Computed values

1. PtGa in P63/mmc: DFT-r2SCAN E_f -0.71 eV/atom [experimental value: PtGa (P213): formation enthalpy = -114.6 kJ/mol (298 K, direct synthesis calorimetry)]
2. tetragonal AlB₂As₃ in I4̄m2: DFT-PBE θ_D^el 525.9 K